Task: estimate the r2SCAN result for La8Ag2Sn in C2/m.
Answer: density of states at the Fermi energy 1.02 per eV per atom

Q: What does HSE06+SOC give for p-type transport in ZrMgN2 in I4_1/amd?
A: The maximum power factor divided by relaxation time at 300 K is 9.9 ×10¹⁰ W/(m K² s), the maximum power factor divided by relaxation time at 600 K is 33 ×10¹⁰ W/(m K² s) and the maximum power factor divided by relaxation time at 900 K is 68 ×10¹⁰ W/(m K² s).

Task: estimate the r2SCAN+rVV10 result for amorphous Sb19Te47S34 (remark: a learned potential made the glass; its conductivities tend to be high).
Answer: Cahill-Watson-Pohl minimum thermal conductivity at T = 300 K 0.24 W/(m·K), high-temperature limit of the Cahill-Pohl minimum thermal conductivity 0.24 W/(m·K), longitudinal acoustic (LA) sound velocity v_LA 2.18 km/s and v_T 1.11 km/s

Task: estimate the r2SCAN+U result for Cu2FeO5B in P2_1/c.
Answer: energy above the hull (EAH) 32 meV per atom and density ρ 5.12 g cm⁻³

Q: What does HSE06 give for 4H-SiC?
A: The computed band gap E_g is 3.14 eV.
In the lab, it shows a band gap of 3.26 eV (4H polytype).

Q: What does HSE06 with spin-orbit coupling where it matters, at 300 K give for Li2SiAs2 in Fdd2 (carriers: both)?
A: The HSE06 electron DOS mass is 1.10 m₀ and the density of states effective mass of holes calculated with the HSE06 hybrid functional is 0.58 m₀.

Q: What does PBEsol give for IrRuLa2B2 in P2_1?
A: The formation energy is -0.49 eV per atom.

Q: What does PET-OMat-S (machine-learned potential) give for AuPd2Sc in P4/mmm?
A: The formation energy is -0.84 eV per atom.

Q: What does r2SCAN+rVV10 give for BiPt2BaSb in P2_1/m?
A: The interband imaginary permittivity ε″ at 3 eV is 9.9 and the interband imaginary permittivity ε″ at 5 eV is 8.6.

Q: What does r2SCAN give for C10H20MgO12 in P-1 (remark: doubtful)?
A: The orientationally averaged effective hole mass (harmonic average) is 4.394 m₀.

Task: estimate the r2SCAN result for Pt5SiAs in P4/mmm.
Answer: min. optical phonon freq. at Γ (imag. as negative) -63.78 cm⁻¹

Q: What does r2SCAN give for Ga4ZnCu in I4/mcm?
A: The elastic modulus c11 is 142 GPa, the elastic modulus c12 is 29.5 GPa, the elastic modulus c13 is 57.1 GPa, the elastic modulus c33 is 174 GPa, the elastic modulus c44 is 36.5 GPa and the elastic modulus c66 is 36.2 GPa.

Q: What does r2SCAN+rVV10 give for C15H15O2RuS in P-1?
A: The ⟨V_Bader⟩(Ru) is 14.6 Å^3, the ⟨V_Bader⟩(H) is 6.6 Å^3, the ⟨V_Bader⟩(C) is 9.9 Å^3, the ⟨V_Bader⟩(O) is 19.6 Å^3 and the ⟨V_Bader⟩(S) is 26.2 Å^3.

Task: estimate the r2SCAN shifted to the HSE06 gap result for Rb2F13 in P-1.
Answer: lowest photon energy with direct absorption coefficient α_dir ≥ 1 μm⁻¹ 3.96 eV, computed optical absorption onset relative to E_g 0.01 eV, lowest photon energy with direct absorption coefficient α_dir ≥ 10 μm⁻¹ 4.81 eV, 589 nm absorption coefficient due to k-conserving transitions 0.00 per μm and maximum theoretical PV efficiency for a 0.5-micrometer-thick absorber (direct absorption only) 0.0 %

Q: What does HSE06 give for zircon ThGeO4?
A: The computed band gap E_g is 5.82 eV.

Q: What does r2SCAN give for the (101) surface of Mo2Zn3O9 in P2_1/m?
A: The surface ionization potential (IP) is 6.92 eV.

Q: What does r2SCAN give for Sn5Cu3Ba2 in Ibam?
A: The magnetic moment is 0.00 μB/atom.

Q: What does r2SCAN give for Pt4La3Ge2 in C2/m?
A: The interband imaginary permittivity ε″ at 3 eV is 11 and the interband imaginary permittivity ε″ at 5 eV is 8.7.

Task: estimate the PBEsol result for Pt5Co2Mn in Fmm2.
Answer: formation energy -0.11 eV per atom

Q: What does r2SCAN give for the (001) surface of MgCaSr2 in P4mm (outermost layer Sr, subsurface Mg)?
A: The work function is 2.78 eV.

Task: estimate the r2SCAN result for Al3Pt2Sr in C2/m.
Answer: magnetic moment 0.00 μB/atom

Q: What does r2SCAN+rVV10 with HSE06 band edges give for bixbyite Lu2O3 (110) deposited on cubic C (110)?
A: The VBO (Lu2O3 relative to C) is -1.44 eV and the CBO (Lu2O3 relative to C) is -1.03 eV.

Task: estimate the r2SCAN result for Ca6Te4O12Br4 in C2/m.
Answer: energy above the hull (EAH) 0.0 meV per atom, cohesion energy 4.55 eV per atom, density ρ 4.45 g cm⁻³ and spin-orbit-corrected formation energy per atom -2.198 eV per atom

Q: What does r2SCAN+rVV10 with HSE06 band edges give for a selenium vacancy in ScSbSe3 in P2_1/m (2e site, x = 0.4, y = 0.25, z = 0.16, in the growth limit that most favours the defect) (remark: further charges may be stable)?
A: The energy of defect formation with the Fermi level at the gap centre is 1.75 eV.